Simulation summary

orthorhombic CuS by r2SCAN+rVV10 → lowest optical vibration at Γ 19 cm⁻¹, highest vibration at Γ, without the longitudinal shift 454 cm⁻¹ [experiment: CuS (P63/mmc): highest zone-centre phonon = 475 cm⁻¹ (film, Raman spectroscopy)]